Calculated properties

[r2SCAN+U] Cu3Mn2F12·12H2O [P-1]: electrons per atom (filled shells, H 1s) = 0.3, band centre from the valence band top (filled shells, H 1s) = -7.69 eV, electrons per atom (filled shells, F 2p) = 5.7, band centre from the valence band top (filled shells, F 2p) = -3.62 eV
[GW (G0W0 from r2SCAN)] FeSnF6 [P-1]: theoretical band gap = 3.26 eV
[r2SCAN+rVV10] InTe [R-3m]: bulk over shear modulus = 1.73, longitudinal sound speed = 2.69 km/s, transverse sound speed = 1.54 km/s, mean sound speed = 1.71 km/s, Debye temperature = 154 K, minimum lattice thermal conductivity = 0.30 W/(m K) [experiment: InTe (I4/mcm): Debye temperature 169 K (single crystal, calorimetric, T^3 term of the specific heat)]
[r2SCAN+rVV10] Sb2O3 [P21/c]: magnetic moment = 0.00 μB/atom
[HSE06 hybrid DFT] IrSbP [P21/c], C substitutional on P: transition level above valence band (0/-1) = 0.01 eV, transition level below conduction band (0/-1) = 1.45 eV
[r2SCAN+rVV10 with HSE06 band edges] BaMg2As2(10-11) [P-3m1] with a TaC(100) [Fm-3m] overlayer (remark: this method failed a lab check: a barrier's change between two metals on one substrate): electron barrier = 0.684 eV, hole barrier = 0.889 eV
[r2SCAN meta-GGA] Sc3Hf4TiN8 [R-3m]: states at the Fermi level = 0.26 per eV per atom
[r2SCAN+rVV10 with HSE06 band edges] HfS2(0001) [P-3m1]/Si3Ge(112) [P-4m2] [diamond structure (110)]: valence offset (film less substrate) = -0.80 eV, conduction offset (film less substrate) = 0.22 eV
[r2SCAN+rVV10] C11H12N4O [C2/c]: electrons per atom (filled shells, N 2p) = 3.9, band centre from the valence band top (filled shells, N 2p) = -3.84 eV
[r2SCAN meta-GGA] BaMg3Sn2 [C2/m], 119Sn Mössbauer effect: mean isomer shift against CaSnO3 or SnO2 = 1.95 mm/s
[r2SCAN+rVV10] La3InSe2 [Immm]: interband ε2 (3 eV) = 5.0, interband ε2 (5 eV) = 5.3
[r2SCAN meta-GGA] Ba2WO5 [Pnma], Pd substitutional on W, 1/4 substitution: lattice constant a = 7.404 Å, lattice constant b = 5.721 Å, lattice constant c = 11.52 Å, mean distance from the doped site to its 6 nearest neighbours = 1.973 Å, change in volume per atom = -0.628 %